Computed values

Compound  Space group  Case  Functional  Remark  net magnetic moment μ [μ_B/atom]  measured
hexagonal Rb6HgSe4  P6_3mc, hexagonal  -  r2SCAN+rVV10  -  0.0  -
trigonal GdRh5H3  P31m, trigonal  -  r2SCAN meta-GGA  -  0.8  -
orthorhombic Ba3Ir4  Immm, orthorhombic  -  r2SCAN meta-GGA  -  0.1  -
monoclinic RaCdSiTe4  P2, monoclinic  -  HSE06+D3  -  0.0  -
hexagonal LiCrS2  P6_3mc, hexagonal  -  DFT (PBE)  -  0.0  -
tetragonal LiAg2NbSe4  P-42m, tetragonal  -  r2SCAN meta-GGA  -  0.0  -
monoclinic niobium oxydibromide (NbOBr2)  C2, monoclinic  -  r2SCAN+rVV10  -  0.0  -
FeIr3  Pm-3m  -  r2SCAN meta-GGA  -  0.0  -
orthorhombic Mn2GaAl  Pmmm, orthorhombic  (110) slab, 13.0 Å thin film  DFT (PBEsol)  -  1.3  -
cubic mercury thioindate (HgIn2S4)  Fd-3m, cubic  -  DFT (PBE)  -  0.0  -
monoclinic Mn2SiGe  P2_1, monoclinic  -  DFT (PBEsol)  -  0.5  MnSi0.5Ge0.5 (alloy, B20 cubic chiral, P213): saturation moment per atom = 0.5 μB (high-field magnetization)
RuFe2Ni3  P4/mmm  -  DFT (PBEsol)  -  1.2  -
Th2Se3S  P21  -  r2SCAN+rVV10  -  0.0  -
rhombohedral ThOI2  R3m, rhombohedral  -  r2SCAN+rVV10  -  0.0  -
rhombohedral Pd2RhSe6  R-3, rhombohedral  -  r2SCAN meta-GGA  -  0.0  -
Lu2CdZn  Fm-3m  -  r2SCAN meta-GGA  -  0.0  -
rhombohedral Ra3Pt2  R-3m, rhombohedral  -  r2SCAN meta-GGA  -  0.0  -
orthorhombic dicalcium germanide  -  -  r2SCAN meta-GGA  -  0.0  -
CsBePSe4  I-4  -  r2SCAN+rVV10  -  0.0  -
tetragonal BaTi2SnO6  P4mm, tetragonal  -  r2SCAN meta-GGA  -  0.0  -
cubic ScMgNiIn  F-43m, cubic  -  r2SCAN meta-GGA  -  0.0  -
orthorhombic CsPH2  Amm2, orthorhombic  -  r2SCAN meta-GGA  -  0.0  -
AgBi2CuSe4  Imma  -  r2SCAN meta-GGA  -  0.0  -
triclinic Cs4NiO2Br3  P-1, triclinic  -  r2SCAN meta-GGA  -  0.1  -
monoclinic RbRh2VSe6  C2/m, monoclinic  -  r2SCAN+rVV10  the magnetic order is undecided  0.2  -
rhombohedral TlSO3F  R-3m, rhombohedral  -  rev-vdW-DF2  -  0.0  -
orthorhombic ScMoRe  Imma, orthorhombic  -  r2SCAN meta-GGA  -  0.0  -
cubic La3Cu3Sb4  I-43d, cubic  -  DFT (PBE)  -  0.0  -
orthorhombic NaMn2O4  Pmmn, orthorhombic  -  r2SCAN+U  -  0.0  -
hexagonal SrRhP  P-6m2, hexagonal  -  r2SCAN+rVV10  -  0.0  -
hexagonal PbZrCl2  P-6m2, hexagonal  -  optB86b-vdW  -  0.0  -
rhombohedral BiSbF6  R3, rhombohedral  -  r2SCAN+rVV10  -  0.0  -